formula; space group; method; result; measured
Sc3CoNi2; P4/mmm, tetragonal; r²SCAN; "absorption of a small sphere in water (400 to 700 nm) 17 μm²/μm³; absorption of a small sphere in water (700 to 1350 nm) 9.1 μm²/μm³"; -
(11-3) double perovskite Ca2MgIrO6 surface; -; r²SCAN; surface energy 1.36 J/m²; -
W2Nb; Cmmm, orthorhombic; HSE06; density of states within about 0.2 eV of the Fermi level 0.367 states/eV per atom; -
MgSi5; P-6m2, hexagonal; GGA-PBEsol; energy of formation 0.34 eV per atom; -
YIr2Al3; P6/mmm; r²SCAN; "permittivity at 633 nm (ε1) -1.8; permittivity at 633 nm (ε2) 8.8"; -
Ni5CuAl6; Cmmm, orthorhombic; r²SCAN; "states at the Fermi level per eV per atom of its element (Ni 3d) 0.40; states at the Fermi level per eV per atom of its element (Cu 3d) 0.072; states at the Fermi level per eV per atom of its element (Al 3p) 0.22"; -
Nb3Fe8Ga; R3m, rhombohedral; r²SCAN; states at the Fermi level 0.79 per eV per atom; -
NbCo5Al4; P4/mmm, tetragonal; r²SCAN; "nearest neighbours (Co–Al) 2.45 Å; nearest neighbours (Nb–Co) 2.67 Å"; -
Cd5O4(OH)2; P-3m1, trigonal; r2SCAN+rVV10; "mean Bader charge (Cd) 1.27 e; mean Bader charge (O) -1.25 e; mean Bader charge (H) 0.56 e"; -
CsRbNpO4; I4mm, tetragonal; HSE06; calculated band gap 3.39 eV; -
MgO; P3m1; BEEF-vdW; volume 12.3 Å³ per atom; MgO (Fm-3m): volume 9.34 Å³/atom (diffraction)
Na3PaNp2Se6; C2/m, monoclinic; r2SCAN+rVV10; "sizes of spin moments (with spin-orbit coupling, Pa) 1.15 μB; sizes of spin moments (with spin-orbit coupling, Np) 3.63 μB; net spin moment (with spin-orbit coupling) 9.67 μB per formula unit"; -